First-principles data

compound & space group & system & theory & remark & result & experimental value \\
\hline
orthorhombic MoIr2Zn2 & Cmmm & - & r²SCAN & - & principal component of the electric field gradient at the zinc site -1.27 ×10²¹ V/m²; EFG asymmetry parameter η at the Zn site 0.45 & - \\
orthorhombic PtSi2 & Pnnm & - & PBEsol+SOC & - & ħω_ph at 50% of cumulative ρ(77 K) 12 meV & - \\
orthorhombic Ba3AlSb3 & Cmce & - & r²SCAN+rVV10 & - & volumetric mass density 4.96 g/cm^3; energy above the convex hull of competing phases -29 meV/atom; E_coh per atom 3.82 eV atom⁻¹ & density = 4.998 g/cm³ (orthorhombic, calculated from the unit cell, X-ray diffraction) \\
trigonal CoInTeO5 & P3 & - & r²SCAN+U+rVV10 & - & formation energy -1.39 eV atom⁻¹ & - \\
amorphous iron-cobalt-boron (82 at.% Fe, 6 at.% Co and 12 at.% B) & - & - & r²SCAN & a learned potential made the glass & specific mass 7.55 g/cm^3 & - \\
orthorhombic V6Fe12Ga5Ge(011) surface & Cmmm & - & r²SCAN & - & specific surface energy 2.29 J m⁻² & - \\
monoclinic AsS & C2/c & under an applied pressure of 1.5 GPa & DFT-LDA & - & cell volume per atom 20.6 Å³ per atom & AsS (C2/c) at ambient pressure: volume = 25.08 Å³/atom (diffraction) \\
tetragonal Na2BaNpF8 & I-4m2 & - & r²SCAN+U & - & 5p-projected electron count per Ba site in the occupied bands 5.9; barycentre of the filled part of the Ba 5p band referenced to the valence band edge E_v -9.92 eV; 6d-projected electron count per Np site in the occupied bands 1.1; barycentre of the filled part of the Np 6d band referenced to the valence band edge E_v -4.13 eV; 5f-projected electron count per Np site in the occupied bands 3.6; barycentre of the filled part of the Np 5f band referenced to the valence band edge E_v -0.62 eV & - \\
orthorhombic C4H4IN3 & Cmce & - & r²SCAN & - & r2SCAN gap without SOC 2.75 eV & - \\
monoclinic Ba2Bi2O5 & P2_1/c & Ni_Bi center & r²SCAN with HSE06 band edges & - & ZPL of the conduction-band-to-defect transition (initial charge state 0) 1.59 eV; Franck–Condon shift for electron capture at charge 0 1.04 eV; average vibrational quantum for electron capture by a centre of charge 0 48 meV; lower limit on the Huang–Rhys factor for electron capture by a center of charge 0 21.7; classical energy barrier to non-radiative electron capture by the defect in charge state 0 0.07 eV & - \\
amorphous tungsten-tantalum-boron (58 at.% W, 15 at.% Ta and 27 at.% B) & - & - & r²SCAN & a learned potential made the glass; this method failed its lab check & κ_tot(300 K) 4.83 W m⁻¹ K⁻¹; thermal conductivity due to electrons at room temperature 4.27 W m⁻¹ K⁻¹; κ_ph at room temperature 0.56 W m⁻¹ K⁻¹ & - \\
monoclinic CsLiCoI4 & P2_1/m & - & r²SCAN+U+rVV10 & - & average Bader volume of Cs 41.5 Å³; average Bader volume of Li 4.3 Å³; average Bader volume of Co 15.1 Å³; average Bader volume of I 51.5 Å³ & - \\
cubic C & Fd-3m & carbon vacancy diffusion, path: the easiest & r²SCAN on a learned potential's paths & - & migration energy 2.83 eV & - \\
chalcopyrite ZnGeAs2 & I-42d & - & HSE & - & calculated band gap 1.04 eV & band gap = 1.15 eV \\
tetragonal RuZn3 & I4/mmm & - & r²SCAN & - & ρλ product along the least favorable axis 14.8 ×10⁻¹⁶ Ω m²; current spin polarization 32 % & - \\
orthorhombic TbNiGe & Pnma & - & r²SCAN & - & volumetric mass density 9.09 g/cm^3; density of states at the Fermi level 0.586 per eV per atom & - \\
monoclinic Ge3AsP2 & C2/m & - & r²SCAN+rVV10 & - & convex hull distance ΔE_hull 4 meV/atom; E_coh per atom 3.75 eV atom⁻¹; volumetric mass density 4.42 g/cm^3 & - \\
orthorhombic Tb4GeSi3 & Pmm2 & - & r²SCAN & 4f levels left out & calculated band gap 0.00 eV & - \\
tetragonal MgInCu & P4/nmm & - & GGA-PBEsol & - & lowest q = 0 optical phonon frequency ν_opt (minus sign if imaginary) 34.04 cm⁻¹ & - \\
rhombohedral Ni3FeSn2(PO4)6 & R3 & - & r²SCAN+U & - & magnitude of the spin contribution to the iron magnetic moment in the presence of SOC 3.94 Bohr magnetons; net spin magnetic moment including spin–orbit interaction 2.00 μB per formula unit & - \\
trigonal BaCu2SnS4 & P3_121 & V_Cu center, growth conditions most conducive to defect formation & r²SCAN with HSE06 band edges & - & formation energy with the Fermi level at midgap 0.26 eV & - \\
hexagonal Ca3Au2Pb3 & P-62m & - & r²SCAN & - & ħω_p (intraband, unscreened) 4.83 eV; lowest of the three principal unscreened plasma energies 3.74 eV; lowest volume plasmon energy E_p 2.56 eV; width of the transparency window above the plasmon 0.00 eV; −ε_1/ε_2 at 633 nm 0.81; solar absorptivity of the opaque material 30 % & - \\
tetragonal CuAlSe2 (110) with a cubic ZnS (110) overlayer & - & - & HSE & this method missed its lab check & conduction-band offset (film minus the substrate) -0.03 eV & - \\
monoclinic Zn4Mn5Te3O18 & C2/c & - & r²SCAN+U shifted to the HSE06 gap & - & calculated energy difference ΔE (absorption onset minus band gap) 0.71 eV; absorption threshold for vertical transitions at α = 10 μm⁻¹ 3.95 eV; direct absorption coefficient at 589 nm 0.27 per μm; photovoltaic efficiency limit of a 0.5 μm film from direct optical transitions 10.6 % & - \\